Computed values

formula	space group	theory	bulk modulus [GPa]	lab value
YMg2Ga2	I4/mmm, tetragonal	DFT-r2SCAN	63	-
Ba2Ca2Ni3C5	C2/m, monoclinic	DFT-r2SCAN	71	-
Ba6Pt2TlBi	Amm2, orthorhombic	r2SCAN+rVV10	26	-
YMn2B2	I4/mmm, tetragonal	DFT-r2SCAN	123	-
Sc2NiPd	P4/mmm, tetragonal	DFT-r2SCAN	119	-
TbPO4	I41/amd	rev-vdW-DF2	148	-
Ag3(PO4)2	P1, triclinic	DFT-r2SCAN	48	-
BaTeS3	Pnma, orthorhombic	r2SCAN+rVV10	31	-
Ti3Cr5	Im-3m	PET-OMat-S (machine-learned potential)	103	-
cubic Ni3B7O13I boracite	-	r2SCAN+U	171	-
CaHgZn2Te4	I-42m, tetragonal	r2SCAN+rVV10	41	-
InAl5As3Sb3	P3m1, trigonal	MACE-MPA-0 (machine-learned potential)	57	-
KCeTe2	R-3m	r2SCAN+rVV10	29	-
TiW2C	P4/nmm, tetragonal	DFT-PBEsol	274	-
Co8H	P-3m1, trigonal	DFT-r2SCAN	215	-
Li2Ag4P6O18·2H2O	P-1, triclinic	DFT-r2SCAN	47	-
BiCu3S3	P212121	DFT-r2SCAN	43	-
Hf3C2N	Immm, orthorhombic	DFT-PBEsol	262	-
UZr3C4	I4/mmm, tetragonal	DFT-r2SCAN	228	-
Cd31CmPTe23S8	Cm, monoclinic	r2SCAN+rVV10	46	-
hexagonal delafossite YCuO2	-	DFT-r2SCAN	128	-
C12H38B4N2O6	P-1	r2SCAN+rVV10	11	-
Cd2TeSe	P-4m2, tetragonal	r2SCAN+rVV10	48	-
Cs2S	P63/mmc	r2SCAN+rVV10	21	Cs2S (Pnma): bulk modulus 6.7 GPa
AgHgInS3	C222_1, orthorhombic	r2SCAN+rVV10	49	-
Sr3MgO4	Pm-3m, cubic	DFT-r2SCAN	103	-
C	Fd-3m	DFT-r2SCAN	451	bulk modulus 444 GPa (diamond, 295 K)
Ge2As2Te5	P-3m1, trigonal	r2SCAN+D4	37	-
FePt12In3	P4/mmm, tetragonal	DFT-PBEsol	235	-
CrB2	P6_3/mmc, hexagonal	DFT-r2SCAN	285	CrB2 (P6/mmm): bulk modulus 230 GPa (powder, high-pressure X-ray diffraction)
beta-TeO3	-	DFT-r2SCAN	112	-
Ag2CdGeSe3Te	Cm, monoclinic	PET-OMat-S (machine-learned potential)	43	-